At the DFT (r2SCAN) level, Al2COTi4 (P-3m1) shows a magnetization M of 0.00 μ_B/atom.
At the DFT (r2SCAN) level, Y4SeS2 (R-3m) shows a shortest Y–S bond length of 2.71 angstrom and a shortest Y–Se bond length of 2.92 angstrom.
According to DFT (r2SCAN), the Ba-Mg-Sn compound Ba3Mg4Sn4 (Immm) has a Ba 5d PDOS at EF (states/eV/Ba atom) of 0.17, a Sn 5s PDOS at EF (states/eV/Sn atom) of 0.010 and a Sn 5p PDOS at EF (states/eV/Sn atom) of 0.12.
According to DFT (r2SCAN), the V-W-Sn compound VWSn (I4/mmm) has an absolute value of the spin moment μS at the V site (SOC included) of 0.86 μB and a net spin magnetic moment including spin–orbit interaction of 0.84 μB per formula unit.
According to DFT (r2SCAN), tantalum digermanide (TaGe2) (P6222) has a magnetization M of 0.00 μ_B/atom.
According to DFT (r2SCAN), Ti4RhC2Se (P-6m2) has an intraband plasma frequency of 3.01 eV, a r.m.s. Fermi speed of 3.95 ×10⁵ m/s, a product of resistivity and mean free path of 23.0 ×10⁻¹⁶ Ω m², a lowest Drude plasma frequency of 1.73 eV, a largest principal value of ωp of 3.48 eV and a ρ × λ (best axis) of 18.1 ×10⁻¹⁶ Ω m².
When unstrained NbN (phase not stated) is measured, the band gap is 0 eV (a metal, no gap). According to hybrid DFT (HSE06), δ′-niobium mononitride (sheared by +3.38% between the [0001] and [1-100] axes) has a calculated bandgap energy of 0.00 eV.
At the r2SCAN+U+rVV10 level, the (0001) surface plane of Rb3V2Br9 (rubidium vanadium bromide) (P63/mmc) (Rb-terminated, with 3 Br beneath) shows a Δz of surface Rb (positive away from the slab center) of -0.34 angstrom.
According to r2SCAN + spin-orbit coupling, mobile electrons in Ba2LaNbO6 (barium lanthanum niobium oxide) (C2/m) has a Seebeck coefficient at 300 K and a carrier concentration of 1e+18 cm⁻³ of -549 uV/K, a Seebeck coefficient at 300 K and a carrier concentration of 1e+19 cm⁻³ of -354 uV/K, a Seebeck coefficient at 300 K and a carrier concentration of 1e+20 cm⁻³ of -185 uV/K and a Seebeck coefficient at 300 K and a carrier concentration of 1e+21 cm⁻³ of -80 uV/K.
In experiments on SnSe2 (P-3m1), the thermal conductivity is 6.9 W/(m K) (single crystal, in the basal plane, 300 K, laser flash). According to r2SCAN+rVV10, 1T-tin(IV) selenide (P-3m1) (temperature: 300) has a max. principal κL (300 K, BTE, r2SCAN) of 9.71 W m⁻¹ K⁻¹, an average LTC at 300 K excluding isotope scattering, from r2SCAN Boltzmann transport calculations of 7.11 W m⁻¹ K⁻¹, a r2SCAN BTE 4ph share of heat-carrying phonon scattering at T = 300 K of 4.7 %, a phonon MFP at 50% of cumulative κL at 300 K from the Boltzmann transport equation with r2SCAN of 31.5 nm, a lattice thermal conductivity κa at 300 K from r2SCAN BTE calculations of 9.71 W m⁻¹ K⁻¹ and a κ_lat,b (300 K, BTE, r2SCAN) of 9.71 W m⁻¹ K⁻¹.
At the DFT (r2SCAN) level, ErPt3 (Pm-3m) shows an absolute Raman scattering efficiency of the strongest line of 0 ×10⁻⁹ per cm per sr and a Raman scattering efficiency dS/dΩ summed over all modes of 0 ×10⁻⁹ per cm per sr.
According to MS0, the Hf-Cu-Ni compound Hf2CuNi (Amm2) has an electronic DOS in a window of about ±0.2 eV centered on the Fermi energy of 0.926 states/eV per atom and a ⟨vF⟩ of 2.332 10⁵ m/s.
According to DSH, LiFeSn2O6 (lithium iron tin oxide) (R3) (ferromagnetic alignment) has a largest atomic spin magnetic moment of 4.391 μB.
At the DFT (r2SCAN) level, Ca2RuB10 (calcium ruthenium boride) (Pbam) shows a volume of 10.5 Å³/atom.
According to DFT (PBEsol), Y6Pd2Li3Ag (I4mm) has a bulk modulus B of 52 GPa.
At the r2SCAN+D3(BJ) level, a two-dimensional crystal of Hf2SnSe6 (hafnium tin selenide) (P-31m) (4L) shows an energy of cleavage of 0.33 J m⁻².
At the DFT (r2SCAN) level, the (31-42) surface plane of huntite C4CaMg3O12 shows a surface energy γ of 0.86 J m⁻².
At the DFT (r2SCAN) level, MnInZrS3 (Cmcm) shows a volume scaling exponent of the magnetic moment of 0.08 and a bulk modulus of 27.5 GPa.
At the DFT (r2SCAN) level, KLi2SnF8 (potassium lithium tin fluoride) (P-1) shows a F 2p orbital occupancy per atom of 5.6 and an occupied F 2p band center relative to the valence band maximum of -1.74 eV.
According to DFT (LDA), In2SnS (indium tin sulfide) (I-42d) (biaxial ε∥ = +1.5%, (001) plane) has a min. optical phonon freq. at Γ (imag. as negative) of 38.84 cm⁻¹.
At the hybrid DFT (HSE06) level, ClKSe2U (P21/m) shows a calculated minimum direct energy gap of 2.46 eV.
At the DFT (r2SCAN) level, ordered Cu2HgSiTe3.5S0.5 (P1) shows a formation energy per atom of -0.18 eV/atom.
According to DFT (r2SCAN), HfZrSb (Pnma) has a ρλ figure of merit along the worst transport axis of 23.1 ×10⁻¹⁶ Ω m².
At the r2SCAN+U level, SrMnF4 (strontium manganese fluoride) (Cmcm) shows a volume of 15.6 Å³/atom.